{"formula": "ordered Mg₀.₂₅Hg₀.₂₅Zn₀.₅Te", "sg": "Fmm2", "xc": "DFT (PBEsol)", "atomic volume [Å3/atom]": 30.8}
{"formula": "Cs₂LiCr(CN)₆ (dicesium lithium hexacyanochromate(III))", "sg": "Fm3̄m", "expt.": "Cs2LiCr(CN)6 (P21/c): volume = 19.45 Å³/atom (diffraction)", "xc": "r2SCAN meta-GGA", "atomic volume [Å3/atom]": 19.5}